At the r²SCAN level, NaIr2Ge2 [I4/mmm] shows a mass per unit volume of 10.40 g/cm3, an E_coh per atom of 5.02 eV/atom and a DOS at E_F of 0.43 per eV per atom.
At the r²SCAN level, trigonal AlLuCO [P3m1, No. 156] shows a formation energy per atom of -1.88 eV/atom.
According to LDA, InAlSb2 [P-4m2] has a calculated E_gap of 0.61 eV.
At the GGA-PBE level, Eu3(PO4)2 [R-3m] shows a calculated E_gap of 0.36 eV.
According to HSE, hexagonal CaNaAs [P-62m, No. 189] has a magnetization M of 0.00 μ_B/atom.
According to r²SCAN, K2NaVO4 [P21/m] (remark: without LO-TO splitting) has an ω_max(Γ) of 864 cm^-1.
According to r²SCAN+rVV10, rhombohedral Ba3GeSe [R3c, No. 161] has a formation energy per atom of -1.22 eV/atom.
According to r²SCAN, ScNi2Al3 [P4/mmm] has a magnetization M of 0.00 μ_B/atom.
According to SCAN, the (110) surface of rock-salt YN [Fm-3m] (6.9 Å film) (remark: doubtful: it includes the strain energy of another functional's geometry) has a specific surface energy of 2.24 J m⁻².
At the r²SCAN+U level, rhombohedral NiCuAgF6 [R3, No. 146] shows a calculated minimum vertical gap between the valence and conduction bands of 0.11 eV.
At the GGA-PBE level, tetragonal NiYBN [P4/nmm, No. 129] shows a mass per unit volume of 6.22 g/cm3, an energy above the lowest-energy combination of other phases of -20 meV per atom, an E_coh per atom of 6.21 eV/atom and a DOS at E_F of 0.39 per eV per atom.
In the lab, KMgCl3 (phase not stated) shows a density of 2.2 g/cm³. At the r²SCAN level, cubic perovskite potassium magnesium chloride shows a mass per unit volume of 2.29 g/cm3.
At the VASP (HSE06 on PBE+U geometries) level, the Ba–O complex in Al1Ga34In1N36 shows a trap energy E_T − E_V of 0.8991 eV, a luminescence energy E_lum of 1.84 eV and a C_n,rad of 0.873 10⁻¹³ cm³/s.
At the r²SCAN+rVV10 level, tetragonal TcGa4ZnTe8 [P-4, No. 81] shows a largest site-resolved magnetic moment of 3.17 Bohr magnetons, a net magnetization of 0.00 T and a min(E_non-FM) − E_FM of -75 meV per magnetic atom.
According to a test of r²SCAN's magnetic order (no splitting calculated), monoclinic RuO5S [C2/c, No. 15] has a HSE06 mean altermagnetic band splitting of 0.000 eV.
At the r²SCAN level, K3P [P-3c1] shows a r2SCAN electronic dielectric constant of 5.97.
According to r²SCAN, tetragonal VRu2Si [P4/mmm, No. 123] has a largest site-resolved magnetic moment of 1.07 Bohr magnetons, a net magnetization of 0.00 T, an absolute spin polarisation at the Fermi level of 0.0 % and a min(E_non-FM) − E_FM of -4.8 meV per magnetic atom.
As measured, YVO4 (I41/amd) has a C33 of 313.7 GPa (zircon, 300 K, ultrasonic) and a C44 of 48.2 GPa (zircon, 300 K, ultrasonic). As measured, YVO4 (I41/amd) has a Poisson's ratio of 0.33 (single crystal, Nd-doped). According to GGA-PBEsol, YVO4 [I41/amd] has a single-crystal elastic constant C33 of 316.0 GPa, a single-crystal elastic constant C44 of 45.89 GPa, a Voigt-Reuss-Hill Poisson ratio ν_VRH of 0.337, a speed of sound (longitudinal, polycrystalline) of 6.927 km/s, an aggregate shear-wave velocity V_S of 3.438 km/s and a Debye characteristic temperature from elastic data of 486.7 K.
In the lab, LiMgN (antifluorite type) shows a density of 2.41 g/cm³. At the r²SCAN level, LiMgN [R-3m] shows a mass per unit volume of 2.43 g/cm3, an energy above the lowest-energy combination of other phases of 43 meV per atom and an E_coh per atom of 3.43 eV/atom.
At the revPBE level, L12 ZrIr3 [Pm-3m] shows a calculated E_gap of 0.00 eV.
According to r²SCAN, Ti6RuPb2 [P-62m] has a mass per unit volume of 8.00 g/cm3, an energy above the lowest-energy combination of other phases of 97 meV per atom, an E_coh per atom of 4.65 eV/atom and a DOS at E_F of 1.06 per eV per atom.
According to HSE, Rb2MgPdF6 [I4/mmm] has a calculated E_gap of 3.50 eV.
According to r²SCAN, pseudobrookite TiSc2O5 has a mass per unit volume of 3.62 g/cm3 and an E_coh per atom of 7.02 eV/atom.
At the r²SCAN level, cubic SrBa [Pm-3m, No. 221] shows a lowest plasma energy E_p over electric-field directions of 2.33 eV, a planar-surface α_s of 39 %, a LSPR quality factor −ε′/ε″ (λ = 633 nm) of 1.14, an optical reflectance for 633 nm light of 65 % and a visible light transmittance of a 10 nm thick film of 60 %.